Crystal, Space group, System, Functional, Remark, Electron-phonon resistivity at 300 K [μΩ cm], observed
ScCuSn, P63mc, -, r²SCAN, -, 21, -
Pt4Zn2Si, P4/mmm, -, r²SCAN, -, 6, -
La2Mg2BeSi3, Amm2, -, r²SCAN, -, 34, -
IrZn, P-6m2, -, r²SCAN, -, 9, -
AlB2-type YB2, P6/mmm, -, PBEsol, -, 13, resistivity 39 μΩ cm (300 K)
C54 titanium disilicide, Fddd, +1% biaxial strain parallel to (001), PBEsol, -, 12, "unstrained TiSi2 (C54, Fddd): resistivity 18 μΩ cm"
Pd2CuIn, P4/mmm, -, PBEsol, -, 7, -
Y3InH4, P4/mmm, -, r²SCAN, -, 22, -
rock-salt TiC, Fm-3m, -, r²SCAN, -, 12, resistivity 59.5 μΩ cm (NaCl type)
CrB-type YSi, Cmcm, -, PBEsol, -, 23, resistivity 51 μΩ cm (293 K)
gamma titanium aluminide, -, at 5 gigapascals, PBEsol, -, 18, TiAl (phase not stated) at ambient pressure: resistivity 48.5 μΩ cm (fused sample)
GaAl, I4/mmm, -, r²SCAN, -, 7, -
TaMo, P4/nmm, -, PBEsol, -, 5, -
bcc molybdenum, -, at 10 gigapascals, r²SCAN, -, 5, Mo (Im-3m) at ambient pressure: resistivity 5 μΩ cm
B32 LiGa, -, -, PBEsol, doubtful, 36, -
hexagonal titanium diboride, -, "uniaxially strained by +2.4% along [1-100], zero transverse strain", r²SCAN, -, 8, "unstrained TiB2 (P6/mmm): resistivity 9 μΩ cm (298 K, probably sintered sample)"
ScAl3, Pm-3m, on the lattice of ScPt3, PBEsol, -, 5, -
HfVB2, P4/mmm, -, PBEsol, -, 9, -
bcc potassium, -, -, PBEsol, -, 6, resistivity 6.15 μΩ cm (DC)
RuMo, R-3m, same cell size and shape as RuNi, PBEsol, -, 7, -
rock-salt NbC, Fm-3m, at 1.5 GPa, PBEsol, -, 18, "NbC (cubic (A1), Fm-3m) at ambient pressure: resistivity 35 μΩ cm"
NaZn4Al, P-6m2, -, r²SCAN, -, 18, -
BaLi5, P6/mmm, -, PBEsol, -, 51, -
ThCr2Si2-type BaRu2As2, I4/mmm, -, r²SCAN, -, 28, "resistivity 170 μΩ cm (polycrystal, 310 K, DC four-probe)"